{"formula": "monoclinic sodium antimony disulfide", "xc": "B3LYP", "computed VBM–CBM gap [eV]": 2.30, "experimental value": "band gap = 1.73 eV (monoclinic, powder, 300 K, UV-Vis diffuse reflectance)"}
{"formula": "intermetallic TiAgAl2", "sg": "P4/mmm", "xc": "r2SCAN", "volume [Å³/atom]": 15.9}
{"formula": "Ra3Cr2H12 (radium chromium hydride)", "sg": "P-3m1", "xc": "r2SCAN", "ΔEf [eV/atom]": -0.39}
{"formula": "ZnScInS4 (zinc scandium indium sulfide)", "sg": "Imma", "xc": "r2SCAN", "remark": "without LO-TO splitting", "highest-frequency Γ mode without LO–TO splitting [cm⁻¹]": 363}
{"formula": "LiCuF2 (lithium copper fluoride)", "sg": "R-3m", "xc": "evGW0@r2SCAN", "computed VBM–CBM gap [eV]": 3.85}
{"formula": "MgNiO2 (magnesium nickel oxide)", "sg": "P4/mmm", "xc": "GW (G0W0 from r2SCAN)", "computed smallest valence-to-conduction band separation at the same k-point [eV]": 4.14, "computed band gap in the presence of spin-orbit coupling [eV]": 4.11, "QP weight at the VBM": 0.66, "Z factor at the conduction band edge": 0.66}
{"formula": "BaBr2F8", "sg": "I-4", "xc": "r2SCAN", "ab-plane effective electron mass [mₑ]": 7.0, "c-axis electron effective mass [mₑ]": 8.0}
{"formula": "Ag(001)–TaN(001) (rock salt structure) interface", "xc": "r2SCAN+rVV10", "film–substrate separation [Å]": 2.44}
{"formula": "indium(I) sulfide", "sg": "R-3m", "xc": "r2SCAN", "r2SCAN electron-phonon resistivity at room temperature in the lowest-resistivity direction, including any SOC correction [uOhm cm]": 67.40}
{"formula": "intermetallic Hf3Rh2PtAl3", "sg": "P-62m", "xc": "SevenNet-0 (machine-learned potential)", "remark": "doubtful: it relaxed to a cell whose proportions differ from the given one's by over 8%", "Voigt–Reuss–Hill shear modulus [GPa]": 30.38, "Hill-averaged Young's modulus [GPa]": 85.67, "elastic constant C11 [GPa]": 210.0, "elastic constant C12 [GPa]": 159.2, "elastic constant C13 [GPa]": 141.8, "elastic constant C33 [GPa]": 160.7}
{"formula": "Li4WO5 (lithium tungsten oxide)", "sg": "P-1", "case": "F_O, Wyckoff position 2i (0.28, 0.01, 0.25)", "xc": "r2SCAN with HSE06 band edges", "remark": "further charges may be stable", "photoluminescence linewidth at room temperature for recombination of a valence-band hole with the defect in charge state 0 [eV]": 0.75}
{"formula": "Ca3AgGe3 (calcium silver germanide)", "sg": "C2/m", "xc": "r2SCAN", "product of resistivity and electron mean free path along the least favourable axis [×10⁻¹⁶ Ω m²]": 208}
{"formula": "Sb40Se52Te8 glass", "xc": "r2SCAN+rVV10", "remark": "a learned potential made the glass", "isochoric specific heat capacity from harmonic phonons at 500 K [J/g·K]": 0.246, "isochoric specific heat capacity from harmonic phonons at 600 K [J/g·K]": 0.247}
{"formula": "intermetallic ScRhAu", "sg": "P63/mmc", "xc": "r2SCAN", "unscreened intraband plasma energy [eV]": 4.68, "lowest principal unscreened plasma frequency [eV]": 4.40, "lowest plasmon frequency [eV]": 7.58, "solar energy absorption of an opaque layer [%]": 42, "VLT (10 nm film) [%]": 18, "hyperbolic bandwidth [eV]": 0.23}
{"formula": "Mg7Si8O22(O2)", "sg": "C2/m", "case": "holes", "xc": "r2SCAN+SOC", "remark": "The holes are so heavy that they may hop rather than move in bands, which the calculation assumes", "S (900 K, doping 1e+18 cm⁻³) [uV/K]": 724, "S (900 K, doping 1e+19 cm⁻³) [uV/K]": 526, "S (900 K, doping 1e+20 cm⁻³) [uV/K]": 326, "S (900 K, doping 1e+21 cm⁻³) [uV/K]": 108}
{"formula": "CuRhO2 (copper rhodium oxide)", "sg": "Pmna", "xc": "r2SCAN+U", "density [g/cm³]": 7.14, "decomposition energy (negative if stable) [meV per atom]": 209, "total density of states (TDOS) at EF [per eV per atom]": 0.43}